HSE06+D3 predicts that SbOF2 [P-1, No. 2] has a calculated direct gap E_g^dir of 3.02 eV, a calculated SOC-corrected band gap of 2.52 eV, a density of 4.73 g cm⁻³ and a formation energy ΔE_cp relative to the most competing phases of 191 meV atom⁻¹.

r²SCAN gives Cu3CrTe3S [R3m, No. 160] a V_zz(Cu) of -2.50 ×10²¹ V/m², a copper electric field gradient (EFG) asymmetry parameter of 0.14, a Cu quadrupolar coupling constant C_Q (absolute value) of 13.3 MHz, a highest pure quadrupole resonance frequency of copper of 6.68 MHz, a V_zz(Cr) of -1.09 ×10²¹ V/m² and a chromium electric field gradient (EFG) asymmetry parameter of 0.85.

r²SCAN predicts that a (210)-oriented surface of orthorhombic Gd2TiO5 (terminated by 3 O over O) has a mean of the two principal surface stresses (tension positive) of 1.9 N/m.

r²SCAN predicts that In3S4 [Fd-3m, No. 227] has a number of electrons in occupied 5s states per In atom of 1.1, an occupied In 5s band center relative to the Fermi level of -7.07 eV, a number of electrons in occupied 5p states per In atom of 1.5, a number of electrons in occupied 3p states per S atom of 4.6 and an occupied S 3p band center relative to the Fermi level of -4.52 eV.

r²SCAN gives ordered NaSe0.5S0.5 [P-6m2, No. 187] a formation energy relative to the convex hull of 6 meV atom⁻¹, a cohesive energy of the solid of 2.90 eV per atom and a density of 2.76 g cm⁻³.

r²SCAN+rVV10 with HSE06 band edges predicts that a chlorine dopant on a sulfur site (Cl_{S}) in KNdS2 [R-3m, No. 166] (in the growth that favours it most) has a formation energy ΔE_f with the Fermi level at the center of the bandgap of -0.42 eV.

PBEsol predicts that a (001)-oriented surface of WCo8 [I4/mmm, No. 139] (5.2 Å film) has a mean NN distance of 2.427 Å, a film thickness (nucleus to nucleus) of 3.508 Å and a min. internuclear distance of 2.404 Å.

r²SCAN gives Ag2CdO4 [I41/amd, No. 141] a density of 6.47 g cm⁻³, a formation energy ΔE_cp relative to the most competing phases of 117 meV atom⁻¹ and a cohesive energy of the solid of 2.95 eV per atom.

r²SCAN predicts that a neutral missing palladium atom (Va_{Pd}) in D022 VPd3 [I4/mmm, No. 139] (site 2b at 0 0 0.5, Pd-rich) has a formation energy of 1.5 eV.

r²SCAN+U predicts that Li4V3(CO3)6 [P-1, No. 2] has a DOS at E_F of 0.19 per eV per atom.

PBEsol predicts that Y4GaN5 [Immm, No. 71] has a lowest zone-center optical phonon frequency (negative if imaginary) of -226.5 cm⁻¹.

r²SCAN+rVV10 predicts that Rb2Pt3S4 [Fmmm, No. 69] has a cell volume per atom of 24 Å^3/atom. Experimentally, it has a volume of 25.59 Å³/atom (diffraction).

r²SCAN gives a neutral cobalt interstitial (Co_{i}) in La6CoZn2 [P-62m, No. 189] (27-atom cell) a density of states within about 0.4 eV of the Fermi energy of 1.043 states/eV per atom.

HSE06 predicts that Ti6Mn3TlCd2 [Cmmm, No. 65] has a lowest zone-center optical phonon frequency (negative if imaginary) of 83.18 cm⁻¹.

HSE06 gives corundum-type lutetium(III) sulfide a calculated direct gap E_g^dir of 3.85 eV and a calculated SOC-corrected band gap of 3.44 eV. Experimentally, Lu2S3 (R-3c) has a band gap of 3.44 eV (295 K, optical absorption edge).

r²SCAN predicts that the Ni2Si/c-BN (001) interface has a specific interface energy γ_i of 3.87 J m⁻².

PET-MAD-S 1.6 (machine-learned potential) gives Rb3AgF4 [Immm] a cell volume per atom of 21 Å^3/atom.

DD-r²SCANH with spin-orbit coupling predicts that wurtsalt ZnZrN2 has a calculated energy gap of 3.4 eV.

r²SCAN predicts that Pd8Au2As [P4/mmm] has a Drude plasma energy ħΩ_p of 3.71 eV, a Fermi velocity v_F (rms) of 3.65 ×10⁵ m/s, a ρλ of 15.3 ×10⁻¹⁶ Ω m², a lowest Drude plasma frequency of 3.34 eV, a largest principal plasma frequency of 3.88 eV and a best-axis ρλ of 13.9 ×10⁻¹⁶ Ω m².

r²SCAN gives KNaNdNbO5 [P4/nmm, No. 129] a V_zz(K) of 1.84 ×10²¹ V/m², a potassium electric field gradient (EFG) asymmetry parameter of 0.00, a K quadrupolar coupling constant C_Q (absolute value) of 2.68 MHz, a highest pure quadrupole resonance frequency of potassium of 1.34 MHz, a V_zz(Na) of 0.71 ×10²¹ V/m² and a sodium electric field gradient (EFG) asymmetry parameter of 0.00.

r²SCAN+rVV10 predicts that La2ZnNiS6 [Pc, No. 7] (remark: the magnetic order is undecided) has a magnetic moment per atom of 0.0 μ_B/atom.

GLLB-SC predicts that Ba6HfO8 [Fm-3m, No. 225] has a calculated energy gap of 5.7 eV.

r²SCAN+rVV10 gives C4H11NO4 [Pca21, No. 29] a V_zz(N) of -2.80 ×10²¹ V/m², a nitrogen electric field gradient (EFG) asymmetry parameter of 0.14, a N quadrupolar coupling constant C_Q (absolute value) of 1.38 MHz and a highest pure quadrupole resonance frequency of nitrogen of 1.09 MHz.

HSE06+SOC gives holes in AgAuCl4 [C2/c] a peak τ-scaled power factor σS²/τ at 300 K of 13 ×10¹⁰ W/(m K² s).

r²SCAN gives Y4CoSn [C2/c] a DOS at E_F of 0.62 per eV per atom.

r²SCAN predicts that Tl2SrCr2O8 [R-3m, No. 166] has a B/G of 5.17, a speed of sound (longitudinal) of 2.92 km/s, a transverse sound velocity of 1.14 km/s, an average sound velocity of 1.30 km/s, a T_D of 154 K and a theoretical minimum κ_L of 0.46 W/mK.

MACE-MPA-0+D3(BJ) (machine-learned potential) gives ordered In0.75Ga0.25Te0.375Se0.375S0.25 [Cm, No. 8] an E_f of -0.4 eV per atom.

r²SCAN gives Zr3TaFe4 [P4/mmm, No. 123] a logarithmic volume derivative of the magnetic moment of 2.31 and a bulk modulus (K) of 152 GPa.

r²SCAN+SOC gives Ag2CdSnSeS3 [Cm] (remark: The undoped crystal's own electrons and holes change the coefficient by 10 μV/K or more up to 10¹⁸ per cm³ at 600 K and up to 10¹⁹ at 900 K, and the second set's often at heavier doping and lower temperature too. Those values, of which some even have their sign reversed, hang on the gap, and on giving electrons and holes the same relaxation time. r2SCAN usually makes a gap too narrow. HSE06 gives these bands a gap of 1.14 eV) an electrical conductivity per relaxation time σ/τ of the undoped material at 300 K of 6.9e-05 ×10¹⁸ per Ω m s, an electrical conductivity per relaxation time σ/τ of the undoped material at 600 K of 0.032 ×10¹⁸ per Ω m s and an electrical conductivity per relaxation time σ/τ of the undoped material at 900 K of 0.32 ×10¹⁸ per Ω m s.

OFR2 gives AuP [Imma, No. 74] a calculated minimum direct band gap of 0.629 eV.

r²SCAN+rVV10 gives a neutral missing tellurium atom (V_{Te}) (site 2 of 4) in TaMo3S4Te4 [Pm, No. 6] (24-atom cell) an average outward displacement of the defect's nearest neighbors of 0.081 Å and a maximum host-atom displacement of 0.458 Å.

r²SCAN gives Hf2NbN3 [I4/mmm, No. 139] (no spin) a calculated energy gap of 0.0 eV.